## orthorhombic LaScO3
HSE06+D3 results
formation energy: -3.8 eV per atom

## LaFeSn (P4/nmm)
r²SCAN results
field gradient Vzz (La): -2.77 ×10²¹ V/m²
field gradient's asymmetry (La): 0.84
quadrupole coupling size (La): 13.8 MHz
highest NQR line (La): 2.74 MHz
field gradient Vzz (Fe): -3.37 ×10²¹ V/m²
field gradient's asymmetry (Fe): 0.63

## NbPd2 (Immm), at 6 gigapascals
PET-OMat-S (machine-learned potential) results
lowest optical phonon at the zone centre (negative if imaginary): 134.3 cm⁻¹

## Ru2AlB2 (Cmmm)
r²SCAN results
computed band gap: 0.0 eV

## BiMg2VO6 (Cmcm)
r²SCAN results
field gradient Vzz (Bi): -37.8 ×10²¹ V/m²
field gradient's asymmetry (Bi): 0.27
quadrupole coupling size (Bi): 386 MHz
highest NQR line (Bi): 64.0 MHz
field gradient Vzz (Mg): 1.46 ×10²¹ V/m²
field gradient's asymmetry (Mg): 0.54

## ScHfN2 (P4/mmm)
HSE06 results
computed band gap: 0.0 eV

## CuAl2-type Ta2Ni
PBEsol+SOC results
superconducting temperature at other mu star (0.10): 4.0 K
superconducting temperature at other mu star (0.16): 1.8 K

## Ba3Sb2P (P-62m), evaluated at temperature T = 300 K
r2SCAN+rVV10 results
lattice thermal conductivity within one 100 nm grain (a): 1.2 W/(m K)
lattice thermal conductivity within one 100 nm grain (b): 1.2 W/(m K)
lattice thermal conductivity within one 100 nm grain (c): 1.7 W/(m K)

## Zr2Ti2CN3 (R3m)
r²SCAN results
volume: 11 Å³ per atom

## Ba2TaSbP2 (Pnma)
r2SCAN+rVV10 results
formation energy: -1.0 eV per atom

## MgCu2HfTe4 (I-42m)
AK13 results
remark: doubtful
mean electronic relative permittivity: 7.808
long-wavelength refractive index (mean over directions): 2.794

## Y4SbS2 (Cmcm)
r²SCAN results
colour CIELAB (L*): 70
colour CIELAB (a*): 1
colour CIELAB (b*): 11
colour CIELAB (C*): 11

## ScZrAu2Zn2 (P-3m1)
r²SCAN results
reflectance (450 nm): 53 %
reflectance (550 nm): 52 %
reflectance (633 nm): 53 %
reflectance (650 nm): 53 %

## MgHfZr2 (R3m)
r²SCAN results
states at the Fermi level per eV per atom of its element (Hf 5d): 0.86
states at the Fermi level per eV per atom of its element (Zr 4d): 1.37

## BaInI3 (Pnma)
an estimate of Ce³⁺'s light (PBEsol ΔSCF and a learned potential's force constants, scaled to measurement) results
estimated energy of Ce³⁺'s 5d-4f emission: 3.16 eV

## Li2O (Fm-3m), Zn_Li
r2SCAN with HSE06 band edges results
zero phonon line (hole capture at charge 0): 5.57 eV
relaxation energy (hole capture at charge 0): 1.48 eV
mean phonon energy (hole capture at charge 0): 71 meV
lower bound on the Huang Rhys factor (hole capture at charge 0): 21.0
emission peak if radiative (hole capture at charge 0): 4.08 eV

## amorphous SiO2, W on Si's site, mean over sites
HSE06 results
remark: this method missed its lab check; a learned potential made the glass; HSE06 spreads holes too much in silica; often inside a band
vertical level above valence band (charge 0 to -1): 7.86 eV
vertical level below conduction band (charge 0 to -1): -0.36 eV

## CuAu-ordered CuAlSe2, -1.6% axial strain in the [110] direction
vdW-DF-cx results
computed smallest direct gap: 1.086 eV
experiment: unstrained CuAlSe2 (chalcopyrite, I-42d): band gap = 2.67 eV

## K3BAs2 (C2/c), interstitial K
DD-RSH-CAM results
transition level above valence band (+1/0): 2.67 eV
transition level below conduction band (+1/0): 0.14 eV

## C12H11ClN2O8 (C2/c)
r2SCAN+rVV10 results
mean electron effective mass: 3.30 electron masses

## Mg5AuIn4 (P4/mmm)
r²SCAN results
shear modulus: 15.5 GPa
Young's modulus: 42.1 GPa
Poisson ratio: 0.36
density: 5.94 g/cm³
hydrostatic bulk modulus: 51.3 GPa
universal anisotropy index: 1.5

## AgPbAsS3 (P21/c), H_i, in the growth environment that most promotes this defect
r2SCAN with HSE06 band edges results
formation energy with Fermi level in mid gap: 1.21 eV

## Ti3CuIn (C2/m)
r²SCAN results
formation energy: -0.1 eV per atom

## AlGaN2(000-1) contacted by ZrGa
r²SCAN results
interface energy: 0.78 J/m²

## LaPtAl4Ge2 (R-3m)
r²SCAN results
states at Fermi level with spin-orbit coupling: 0.19 per eV per atom

## Na2RuCl6 (P21/c)
HSE06 results
computed least direct gap: 1.92 eV

## Ba4PAt3 (Cmmm)
r2SCAN+rVV10 results
wavelength (dip in reflectance): 660 nm
reflectance (dip in reflectance): 6 %

## a-Zr62N38
r²SCAN results
remark: a learned potential made the glass; some cells are partly ordered; this method failed its lab check
total thermal conductivity at 300 K: 3.26 W/(m K)
electronic thermal conductivity at 300 K: 2.65 W/(m K)
vibrational thermal conductivity at 300 K: 0.61 W/(m K)

## Ru2Si3 (P21/c)
r²SCAN results
computed least direct gap: 0.69 eV
experiment: Ru2Si3 (orthorhombic, Pbcn): band gap = 1.08 eV (single crystal, from intrinsic conduction, high-temperature resistivity)

## Fe3Pd4Pt (Pmma)
r²SCAN results
mean Bader basin volume (Fe): 11.0 Å³
mean Bader basin volume (Pd): 15.7 Å³
mean Bader basin volume (Pt): 17.3 Å³

## Mn2Pt9Sn (P4/mmm)
r²SCAN results
plasma frequency: 4.18 eV
rms Fermi velocity: 3.84 ×10⁵ m/s
resistivity times mean free path: 12.0 ×10⁻¹⁶ Ω m²
lowest plasma frequency: 3.70 eV
highest plasma frequency: 4.40 eV
resistivity times mean free path along best axis: 11.0 ×10⁻¹⁶ Ω m²

## VO(OH)2 (C2/c)
r2SCAN+U+rVV10 results
mean phonon frequency (V): 342 cm-1
mean phonon frequency (O): 467 cm-1
mean phonon frequency (H): 1634 cm-1